At the r²SCAN+rVV10 level, PbAtF (space group P4/nmm, no. 129) shows a volume of 27.8 Å³/atom.
According to DFT (r2SCAN), TiZr2C2 (space group Immm, no. 71) ((001) in-plane biaxial strain of +1%) has a volume of 14.7 Å³/atom.
At the r²SCAN+rVV10 level, CaEuAu2Bi2 (space group P3m1, no. 156) shows a volume of 26.3 Å³/atom.
At the DFT (r2SCAN) level, LiLa(CO3)2 (space group C2/c) shows a volume of 11.3 Å³/atom.
At the DFT (r2SCAN) level, Cs2PaMo3O12 (space group R-3m) shows a volume of 16.4 Å³/atom.
According to DFT (r2SCAN), Ag3PS4 (space group Pmn2_1, no. 31) has a volume of 21.5 Å³/atom. Measurements on it find a volume of 21.32 Å³/atom (diffraction).
According to DFT-PBEsol, ordered GeS0.6Se0.4 (space group C2/m, no. 12) has a volume of 20.0 Å³/atom.
At the DFT (r2SCAN) level, Rb2SrZn2Se4 (space group C2/m, no. 12) shows a volume of 29.8 Å³/atom.